Calculated properties

[HSE] orthorhombic rhodium monogermanide: formation energy from the elements = -0.75 eV/atom [measured: formation enthalpy -110 kJ/mol (by direct synthesis calorimetry)]
[r²SCAN] Ta4MnFe (space group P4/nmm): modulus of rigidity = 70 GPa, elastic modulus (E) = 185 GPa